Calculated properties

We ran r2SCAN + SOC on CsRb2MnBr5 [I4/mcm] and found that its magnetocrystalline anisotropy K is -0.042 MJ/m³ and its anisotropy energy E_ani is -0.083 meV per magnetic atom.
We ran r2SCAN+rVV10 on RbBC₇ [P6̄m2, No. 187] and found that its E_form is -0.12 eV atom⁻¹.
When RbInH₂ [Pnma, No. 62] is calculated with r2SCAN, the 4p orbital population per Rb atom (occupied states) is 6.0, the centroid of the occupied Rb 4p PDOS (E_VBM = 0) is -12.13 eV, the 5s orbital population per In atom (occupied states) is 1.1, the centroid of the occupied In 5s PDOS (E_VBM = 0) is -6.06 eV, the 5p orbital population per In atom (occupied states) is 2.3 and the centroid of the occupied In 5p PDOS (E_VBM = 0) is -2.42 eV.
We ran r2SCAN on Ba₂Zn₅Al₃ [P4̄m2, No. 115] and found that its volume is 22.5 Å^3/atom.
When BSF [P21/m] (at 300 K) is calculated with r2SCAN+rVV10, the a-axis lattice thermal conductivity of a single 100 nm grain is 0.62 W/(m·K), the grain-interior phonon thermal conductivity parallel to b at 100 nm grain size is 14 W/(m·K) and the lattice thermal conductivity along the c axis within a single 100 nm grain is 1.3 W/(m·K).
We ran r2SCAN on Ba4Ni3C5 [C2/m] and found that its E_form is -0.11 eV atom⁻¹.
We ran r2SCAN on Ca₃IrO₆ [P2₁/c, No. 14] (for T = 300 K) and found that its lattice thermal conductivity κ_L in the a direction is 2.9 W/(m·K), its κ_L along b is 3.1 W/(m·K) and its κ_lat (c axis) is 3.2 W/(m·K).
When TaNb₂Au₆ [R3̄m, No. 166] (pressurized to 6 GPa) is calculated with r2SCAN+SOC, the electronic density of states near the Fermi level (within about 0.2 eV) is 0.268 states/eV per atom.
When Li2MgZnN2 [R3m] (+4.5% shear strain between [11-20] and [1-100]) is calculated with rMS-RPBEl, the calculated direct band gap is 1.266 eV.
We ran PBEsol on PdAuIn₂ [Fm3̄m, No. 225] and found that its electronic density of states near the Fermi level (within about 0.2 eV) is 0.251 states/eV per atom and its average Fermi velocity is 11.18 10⁵ m/s.
When the (111) surface of Sr2Ir5B4 [Fmmm] (ending in Sr over B) is calculated with r2SCAN, the WF is 2.74 eV.
We ran rVV10 on C₆F₁₅P [R3̄, No. 148] (pressurized to 6 GPa) and found that its volume is 10.2 Å^3/atom. In experiments on C6F15P (R-3) at ambient pressure, the volume is 12.85 Å³/atom (100 K, diffraction).
When RbCdInF₆ [Imma, No. 74] is calculated with r2SCAN, the CBM effective mass is 0.55 mₑ.
We ran r2SCAN on Nb₃V₅Ir₄B₈ [Pm, No. 6] and found that its DOS at E_F is 0.51 per eV per atom.
When Y₃Zr₂TaN₆ [C2/m, No. 12] is calculated with r2SCAN, the V_zz at the Zr nucleus is 0.95 ×10²¹ V/m², the Zr quadrupolar asymmetry parameter η_Q is 0.13, the magnitude of the Zr quadrupole coupling constant is 4.05 MHz, the highest ν_NQR(Zr) is 1.21 MHz, the V_zz at the Ta nucleus is -1.82 ×10²¹ V/m² and the Ta quadrupolar asymmetry parameter η_Q is 1.
We ran r2SCAN on MnFeCo₂ [P4/mmm, No. 123] and found that its volume-normalized absorption cross section of a small nanosphere in water (400–700 nm) is 11 μm²/μm³ and its volume-normalized absorption cross section of a small nanosphere in water (700–1350 nm) is 4.9 μm²/μm³.
When rhombohedral Cs₂O(0001)/orthorhombic Ca₂SnO₄(010) is calculated with r2SCAN+rVV10, the work of separation is 0.59 J/m², the minimum interfacial distance is 2.26 Å and the interface dipole Δ is -1.58 eV.
We ran HSE06 on Sr₃VPO₈ [R3m, No. 160] and found that its lowest optical phonon frequency at Γ (imaginary shown as negative) is -73.04 cm^-1.
When the (103) surface of NdFe2Si2 [I4/mmm] is calculated with r2SCAN, the surface formation energy is 1.47 J/m².
When V3Mo2Al [P4/mmm] is calculated with r2SCAN, the unscreened free-carrier plasma energy ħω_p is 2.78 eV, the lowest of the three principal unscreened plasma energies is 2.27 eV, the lowest plasmon energy is 22.44 eV, the negative of the ratio of the real to the imaginary part of the permittivity at 633 nm is 0.09, the percentage of solar radiation absorbed by an opaque slab is 37 % and the light transmittance τ_v of a 10 nm layer is 15 %.
We ran r2SCAN on Tl3TaS4 [I-43m] and found that its E_form is -0.83 eV atom⁻¹.
We ran r2SCAN+rVV10 on Fr₂NaSbCl₆ [Fm3̄m, No. 225] and found that its 5s orbital population per Sb atom (occupied states) is 2.0, its centroid of the occupied Sb 5s PDOS (E_VBM = 0) is -6.96 eV, its 5p orbital population per Sb atom (occupied states) is 1.9, its 3p orbital population per Cl atom (occupied states) is 5.6 and its centroid of the occupied Cl 3p PDOS (E_VBM = 0) is -2.20 eV.
When BiCu₃S₃ [P2₁2₁2₁, No. 19] is calculated with MS2 (remark: it relaxed far from the starting structure), the lattice constant a is 6.393 Å, the b lattice parameter is 7.493 Å and the c-axis lattice parameter is 10.603 Å. In experiments on it, a = 6.706 Å (300 K, powder XRD, on the paper's own axes).
When P63/mmc Sr(0001) on P-62m TaN(11-20), fit 2 is calculated with r2SCAN+rVV10, the minimum interfacial distance is 2.37 Å.